r²SCAN+rVV10 gives OsI2F6 (P-1) a convex hull distance ΔE_hull of 0.0 meV/atom, an energy of cohesion of 3.44 eV atom⁻¹, a mass density of 5.42 g/cm3 and a formation energy per atom including spin-orbit coupling of -1.579 eV atom⁻¹.

r2SCAN predicts that LaNi4Pt (Cmmm) has a rigidity modulus of 69 GPa and a Young's modulus of elasticity of 180 GPa.

r2SCAN gives CoFeAlSe4 (P4122) an electron mass m* in the basal (ab) plane of 1.8 m₀ and an effective mass of electrons along the crystallographic c axis of 5.2 m₀.

In the lab, SrMoO4 (I41/a) shows a highest zone-centre phonon of 886 cm⁻¹ (powder, FT-Raman). PBEsol+U predicts that strontium molybdate (SrMoO4) (R-3m) (remark: without LO-TO splitting) has a highest phonon wavenumber at q = 0 (without LO–TO splitting) of 788 cm⁻¹.

HSE06 predicts that an In-on-Se antisite in In2TeSe4 (I4/m) has a (3+/2+) defect level above the top of the valence band of 0.72 eV, a (3+/2+) defect level below the bottom of the conduction band of 1.33 eV, a (2+/+) defect level above the top of the valence band of 0.75 eV, a (2+/+) defect level below the bottom of the conduction band of 1.30 eV, a (+/0) defect level above the top of the valence band of 1.34 eV and a (+/0) defect level below the bottom of the conduction band of 0.71 eV.

r2SCAN gives Ti2Ta4V (P-1) a DOS at the Fermi level of 1.15 per eV per atom.

r²SCAN+U gives TiV3O8 (P1) a C45 of 1.3 GPa, a C46 of 1.3 GPa and a C56 of -4.9 GPa.

r²SCAN+rVV10 predicts that cubic Cu (100) covered by cubic LaMg (100), lattice match 4 has a work of separation of 2.32 J m-2, a minimum interfacial distance of 2.63 Å and a work function of LaMg minus that of Cu of -2.01 eV.

r²SCAN + spin-orbit coupling predicts that holes in Ba4YCuW2O12 (P4/mmm) (remark: The undoped crystal's own electrons and holes change the coefficient by 10 μV/K or more up to 10²⁰ per cm³ at 300 K, up to 10²¹ at 600 K and up to 10²¹ at 900 K, and the second set's often at heavier doping and lower temperature too. Those values, of which some even have their sign reversed, hang on the gap, and on giving electrons and holes the same relaxation time. r2SCAN usually makes a gap too narrow. HSE06 gives these bands a gap of 1.37 eV) has a peak thermoelectric power factor per relaxation time at room temperature of 17 ×10¹⁰ W/(m K² s), a peak thermoelectric power factor per relaxation time at 600 K of 27 ×10¹⁰ W/(m K² s) and a peak thermoelectric power factor per relaxation time at 900 K of 18 ×10¹⁰ W/(m K² s).

r²SCAN+rVV10 predicts that SrCaPdZn (R3m) has a bulk resistivity times mean free path along the axis where the product is largest of 19.8 ×10⁻¹⁶ Ω m².

r2SCAN gives Ni10HgAu (C2/m) (+6.75% shear strain between [010] and [100]) a net magnetization of 0.56 μB per atom.

r2SCAN predicts that Mn2Ni5Al (Fmmm) has an average volume per atom of 11.5 Å³ per atom.

r²SCAN, corrected for spin-orbit coupling predicts that trirutile zinc antimonate has an enthalpy of formation of -1.59 eV atom⁻¹.

BEEF-vdW gives TiRh5Zn2 (100) (I4/mmm) (9.8 Å thick film) a DOS within ~0.2 eV of EF of 0.817 states/eV per atom.

r2SCAN gives SrO3 (Aea2) a mass density of 3.95 g/cm3, an energy relative to the most stable decomposition products of 65 meV/atom and an energy of cohesion of 4.06 eV atom⁻¹.

HSE06 + spin-orbit coupling predicts that holes in RbClO4 (Pnma) (remark: The holes are so heavy that they may hop rather than move in bands, which the calculation assumes) has a peak thermoelectric power factor per relaxation time at room temperature of 6.2 ×10¹⁰ W/(m K² s).

r2SCAN predicts that ScAg8 (I4/mmm) has a Sc-3d N(EF) per eV per Sc atom of 1.22 and an Ag-4d N(EF) per eV per Ag atom of 0.051.

r2SCAN predicts that Ca2Zn3Ga (Cm) has a ħω_ph at 50% of cumulative ρ(77 K) of 12 meV.

r²SCAN+rVV10 predicts that LaMnInS3 (P21/m) has an electron effective mass at 12° from the normal to the bc plane of 1.5 m₀, an effective electron mass at 12° to the c direction of 3.4 m₀ and an electron effective mass me* along the b direction of 3.8 m₀.

r²SCAN+rVV10 predicts that LiVP2Se6 (C2) (remark: the magnetic order is undecided) has a largest local moment of 1.80 μB, a saturation magnetization of 0.10 T and a ferromagnetic stabilization energy relative to the lowest competing magnetic order of 0.0 meV per magnetic atom.

r2SCAN gives BaTe4O9 (C2/c) a mean energy of the longitudinal polar phonons of 49 meV.

r2SCAN predicts that Cs2KRh(CN)6 (10-1) (P21/c) (N termination above CN and CN, from the bulk band edges) has a surface ionization potential of 7.97 eV.

AMSET without the carriers' screening of phonons (r²SCAN's bands fitted to HSE06's, with spin-orbit coupling) predicts that ZrSnO4 (Cmmm) has a thermoelectric power from AMSET for 10¹⁹ holes/cm³ at 900 K of 481 uV/K, a Fröhlich scattering rate for holes in the pristine material at 900 K of 813.5 per ps and a relative contribution of polar optical phonons to hole scattering in the pure crystal at 900 K of 99 %.

r²SCAN+rVV10 predicts that orthorhombic Bi2SiO5 (100) covered by tetragonal SrTiN2 (001) has a minimum interfacial distance of 2.27 Å and an interface dipole (ID) of -3.44 eV.

r²SCAN + spin-orbit coupling predicts that MgZrNi10 (Pmmm) has a Zr orbital moment for magnetization along the a axis of -0.004 μB.

r²SCAN+rVV10 predicts that NiCoMnMo4B7N7Se2S6Cl6 (P-3) has an average volume per atom of 16.2 Å³ per atom.

HSE06 + spin-orbit coupling predicts that the Zn0.625Mg0.375O/ZnO interface grown on Zn0.625Mg0.375O(0001) (remark: this method failed a lab check: barrier for holes) has a valence band lineup (Zn0.625Mg0.375O measured from ZnO) of -0.333 eV.

r²SCAN+rVV10 predicts that Hf4Bi3S (Pmmn) has a bulk resistivity times mean free path along the axis where the product is largest of 50.8 ×10⁻¹⁶ Ω m².

r2SCAN gives Mg6ZnAl2 (P-62m) a Zn-3d N(EF) per eV per Zn atom of 0.006 and an Al-3p N(EF) per eV per Al atom of 0.73.

r²SCAN+rVV10 shifted to the HSE06 gap gives RbTl4Cl5 (Immm) a direct absorption edge (α = 1 μm⁻¹) of 3.51 eV, a theoretical absorption edge offset above Eg of 0.04 eV, a direct absorption edge (α = 10 μm⁻¹) of 4.15 eV, a coefficient of direct absorption for 589 nm light of 0.00 per μm and an ideal solar cell efficiency for a 0.5 μm thick absorber with direct absorption only of 1.2 %.

r2SCAN predicts that HfRhAu (P4/nmm) has a Hf-5d N(EF) per eV per Hf atom of 0.63, a Rh-4d N(EF) per eV per Rh atom of 0.46 and an Au-5d N(EF) per eV per Au atom of 0.036.

r2SCAN gives a (001)-oriented surface of gittinsite (CaZrSi2O7) (half a layer of O termination above Si, from the bulk band edges) a conduction band minimum below the vacuum level of 5.06 eV.